DFT results

r2SCAN+U predicts that LiAsO3 in R3c has an atomic volume of 8.5 Å³ per atom. Experimentally, LiAsO3 (R-3) has a volume of 9.48 Å³/atom (diffraction). r2SCAN predicts that Ba$_2$La$_2$Cu$_2$ZnSiO$_{10}$ in Cc has an atomic volume of 13.8 Å³ per atom. HSE06+D3 gives HfI$_2$Cl$_2$ in P2/c an atomic volume of 33.1 Å³ per atom. r2SCAN+rVV10 predicts that CsRb$_2$I$_6$Br in Cm has an atomic volume of 43.9 Å³ per atom. CHGNet 0.3.0 (machine-learned potential) gives 3R-LaCuO$_2$ (external pressure of 8 GPa) an atomic volume of 17.1 Å³ per atom. As measured, LaCuO2 (R-3m) at ambient pressure has a volume of 18.10 Å³/atom (diffraction). r2SCAN gives Sc$_2$OsPt in Fm$\bar{3}$m an atomic volume of 16.9 Å³ per atom. AM05 gives sodium indate in R$\bar{3}$m (under biaxial strain of +3.6% in the (0001) plane) an atomic volume of 13.2 Å³ per atom. r2SCAN predicts that antifluorite magnesium silicide (uniaxial strain ε = +2.4% along [111]) has an atomic volume of 21.5 Å³ per atom. Experimentally, unstrained Mg2Si (Fm-3m) has a volume of 21.34 Å³/atom (diffraction).